Computed values

crystal  space group  system  method  remark  result  observed
CrZrSbO6  P42nm  -  r2SCAN+U  -  constant-volume heat capacity at 50 K 15.3 J/(mol K); constant-volume heat capacity at 100 K 55.8 J/(mol K); constant-volume heat capacity at 200 K 124.2 J/(mol K); constant-volume heat capacity at 298 K 163.8 J/(mol K); constant-volume heat capacity at 600 K 205.2 J/(mol K); constant-volume heat capacity at 1000 K 216.9 J/(mol K)  -
La2NiSe4  Fmmm  -  PBEsol+DMFT  -  linear specific heat coefficient γ 19.110 mJ/(mol K²)  -
ZnO  F-43m  -  PBEsol  -  mean coefficient of linear thermal expansion at T = 300 K 3.492 ppm/°C; Grüneisen parameter at 300 K 0.541; heat capacity at constant pressure (300 K) 40.24 J/(mol K); entropy S at T = 298.15 K 45.10 J/(mol K)  ZnO (P63mc): Grüneisen parameter 0.66 (298 K), heat capacity 40.8 J/(mol K) (291 K), standard entropy 43.64 J/(mol K) (single crystal, 298.15 K, calorimetry); ZnO (wurtzite, P63mc): linear thermal expansion coefficient 6.77 10⁻⁶/K
Pt₅NiV₄  P4/mmm  -  r2SCAN  -  energy above the convex hull 65 meV/atom; energy of cohesion 5.72 eV atom⁻¹; density of states at the Fermi level 0.76 per eV per atom; unenhanced Sommerfeld coefficient γ 17.9 mJ/(mol K²); D_calc 14.76 g/cm³; SOC-corrected formation energy -0.537 eV atom⁻¹  -
Sr2Cu2Zn  Immm  -  r2SCAN  -  energy above the convex hull 40 meV/atom; energy of cohesion 2.67 eV atom⁻¹; density of states at the Fermi level 0.48 per eV per atom; unenhanced Sommerfeld coefficient γ 5.65 mJ/(mol K²); D_calc 4.94 g/cm³  -
amorphous hafnium tungsten oxide (Hf₀.₆W₀.₄O₂.₄)  -  -  r2SCAN+rVV10  a learned potential made the glass; the cells have voids  phonon contribution to the entropy at 300 K 2.53 k_B per atom; zero point energy EZP 71.4 meV/atom  -
IrCr₂N  R3m  -  r2SCAN  -  energy above the convex hull 110 meV/atom; energy of cohesion 5.17 eV atom⁻¹; density of states at the Fermi level 0.45 per eV per atom; unenhanced Sommerfeld coefficient γ 4.28 mJ/(mol K²); D_calc 11.57 g/cm³; SOC-corrected formation energy -0.447 eV atom⁻¹  -
Zn₂Au₂Pd  R3̄m  -  r2SCAN  -  energy above the convex hull 16 meV/atom; energy of cohesion 3.11 eV atom⁻¹; density of states at the Fermi level 0.21 per eV per atom; unenhanced Sommerfeld coefficient γ 2.45 mJ/(mol K²); D_calc 13.57 g/cm³; SOC-corrected formation energy -0.336 eV atom⁻¹  -
Pt₆Rh₅Ru  Immm  -  r2SCAN  -  energy above the convex hull 21 meV/atom; energy of cohesion 5.64 eV atom⁻¹; density of states at the Fermi level 1.32 per eV per atom; unenhanced Sommerfeld coefficient γ 37.2 mJ/(mol K²); D_calc 17.02 g/cm³; SOC-corrected formation energy -0.016 eV atom⁻¹  -
Zn₂BO₄H  P2₁  -  r2SCAN  -  entropy of lattice vibrations at 50 K 12.8 J/(mol K); entropy of lattice vibrations at 100 K 41.6 J/(mol K); entropy of lattice vibrations at 200 K 95.2 J/(mol K); entropy of lattice vibrations at 298 K 140.0 J/(mol K); entropy of lattice vibrations at 600 K 242.4 J/(mol K); entropy of lattice vibrations at 1000 K 331.2 J/(mol K)  -
MgRhZn2O6  R3  at 5 GPa  PBEsol+DMFT  -  linear specific heat coefficient γ 21.77 mJ/(mol K²)  -
Al₃CoRu₂  P4/mmm  -  PBEsol+DMFT  -  linear specific heat coefficient γ 11.550 mJ/(mol K²)  -
IrRbCs₂Cl₆  Fm3̄m  -  r2SCAN+rVV10  -  entropy of lattice vibrations at 50 K 109 J/(mol K); entropy of lattice vibrations at 100 K 213 J/(mol K); entropy of lattice vibrations at 200 K 353 J/(mol K); entropy of lattice vibrations at 298 K 445 J/(mol K); entropy of lattice vibrations at 600 K 614 J/(mol K); entropy of lattice vibrations at 1000 K 741 J/(mol K)  -
Pt₅GeAs  P4/mmm  -  r2SCAN  -  energy above the convex hull 128 meV/atom; energy of cohesion 5.21 eV atom⁻¹; density of states at the Fermi level 0.59 per eV per atom; unenhanced Sommerfeld coefficient γ 9.73 mJ/(mol K²); D_calc 16.67 g/cm³; SOC-corrected formation energy -0.145 eV atom⁻¹  -
ZnAuMgLa  F4̄3m  -  r2SCAN  -  energy above the convex hull 55 meV/atom; energy of cohesion 3.18 eV atom⁻¹; density of states at the Fermi level 0.49 per eV per atom; unenhanced Sommerfeld coefficient γ 4.60 mJ/(mol K²); D_calc 7.86 g/cm³; SOC-corrected formation energy -0.554 eV atom⁻¹  -
KSiF₆  R3̄m  -  r2SCAN  -  energy above the convex hull 69 meV/atom; energy of cohesion 4.26 eV atom⁻¹; density of states at the Fermi level 0.61 per eV per atom; unenhanced Sommerfeld coefficient γ 11.52 mJ/(mol K²); D_calc 2.83 g/cm³  -
MgCoPdO4  Imma  -  r2SCAN+U  -  entropy of lattice vibrations at 50 K 4.9 J/(mol K); entropy of lattice vibrations at 100 K 22.4 J/(mol K); entropy of lattice vibrations at 200 K 70.7 J/(mol K); entropy of lattice vibrations at 298 K 117.6 J/(mol K); entropy of lattice vibrations at 600 K 221.2 J/(mol K); entropy of lattice vibrations at 1000 K 306.6 J/(mol K)  -
Tl₃Na₉K  C2/m  -  r2SCAN  -  energy above the convex hull 15 meV/atom; energy of cohesion 1.38 eV atom⁻¹; density of states at the Fermi level 0.42 per eV per atom; unenhanced Sommerfeld coefficient γ 12.7 mJ/(mol K²); D_calc 3.25 g/cm³; SOC-corrected formation energy -0.109 eV atom⁻¹  -
Al₄AgMn₃  Pmmm  -  PBEsol+DMFT  -  linear specific heat coefficient γ 106.00 mJ/(mol K²)  -
SnAl₄Cu₁₅  P4/mmm  -  r2SCAN  -  energy above the convex hull 31 meV/atom; energy of cohesion 3.93 eV atom⁻¹; density of states at the Fermi level 0.26 per eV per atom; unenhanced Sommerfeld coefficient γ 12.2 mJ/(mol K²); D_calc 7.86 g/cm³; SOC-corrected formation energy -0.132 eV atom⁻¹  -
MgO  P6₃/m  -  PBEsol  -  softest optical mode frequency at q = 0 (negative if unstable) 133.0 cm-1; mean coefficient of linear thermal expansion at T = 300 K 3.911 ppm/°C; Grüneisen parameter at 300 K 0.512; heat capacity at constant pressure (300 K) 36.58 J/(mol K); entropy S at T = 298.15 K 31.62 J/(mol K)  MgO (Fm-3m): linear thermal expansion coefficient 11 10⁻⁶/K (polycrystal, 293 K), standard entropy 27 J/(mol K) (298.15 K, evaluated compilation); MgO (periclase, Fm-3m): Grüneisen parameter 1.53 (298 K), heat capacity 8.94 cal/(mol K) (298 K)
AgLaSrS₃  P2₁/m  -  r2SCAN+rVV10  -  constant-volume heat capacity at 50 K 51.0 J/(mol K); constant-volume heat capacity at 100 K 98.4 J/(mol K); constant-volume heat capacity at 200 K 132.6 J/(mol K); constant-volume heat capacity at 298 K 141.6 J/(mol K); constant-volume heat capacity at 600 K 147.6 J/(mol K); constant-volume heat capacity at 1000 K 148.8 J/(mol K)  -
AlTi₂SiGe  Imm2  -  PBEsol+DMFT  -  linear specific heat coefficient γ 7.145 mJ/(mol K²)  -
Ti₂LaBaO₆  P4/mmm  -  PBEsol+DMFT  -  linear specific heat coefficient γ 11.78 mJ/(mol K²)  -
SnCu₂Se₂S  Cmc2₁  -  r2SCAN, harmonic, at constant volume  -  molar heat capacity at constant volume at 298 K (harmonic, r²SCAN) 141.6 J/(mol K)  -
PtAgAu2Sn6  P21/c  -  r2SCAN  -  energy above the convex hull 86 meV/atom; energy of cohesion 3.60 eV atom⁻¹; density of states at the Fermi level 0.36 per eV per atom; unenhanced Sommerfeld coefficient γ 8.5 mJ/(mol K²); D_calc 9.93 g/cm³; SOC-corrected formation energy -0.098 eV atom⁻¹  -
PdCo₃  P6̄m2  -  PBEsol+DMFT  -  linear specific heat coefficient γ 100.64 mJ/(mol K²)  -
PuMgSbI  R-3m  -  r2SCAN+rVV10  -  energy of cohesion 3.38 eV atom⁻¹; density of states at the Fermi level 0.45 per eV per atom; unenhanced Sommerfeld coefficient γ 4.24 mJ/(mol K²); D_calc 6.43 g/cm³; SOC-corrected formation energy -0.878 eV atom⁻¹  -
AgHf  P4/nmm  -  PET-OMAD-S (machine-learned potential)  -  softest optical mode frequency at q = 0 (negative if unstable) 117.8 cm-1; mean coefficient of linear thermal expansion at T = 300 K 10.31 ppm/°C; Grüneisen parameter at 300 K 1.763; heat capacity at constant pressure (300 K) 49.26 J/(mol K); entropy S at T = 298.15 K 80.90 J/(mol K)  -
In₉HfLa₂  P4/mmm  -  r2SCAN  -  energy above the convex hull 32 meV/atom; energy of cohesion 3.43 eV atom⁻¹; density of states at the Fermi level 0.40 per eV per atom; unenhanced Sommerfeld coefficient γ 11.4 mJ/(mol K²); D_calc 8.12 g/cm³; SOC-corrected formation energy -0.445 eV atom⁻¹  -
(001) MnP-type FeAs surface  -  5.9 Å thick  PBEsol+DMFT  not the ground state  linear specific heat coefficient γ 29.62 mJ/(mol K²)  -
ScAsS  Pnma  -  r2SCAN, harmonic, at constant volume  -  molar heat capacity at constant volume at 298 K (harmonic, r²SCAN) 68.7 J/(mol K)  -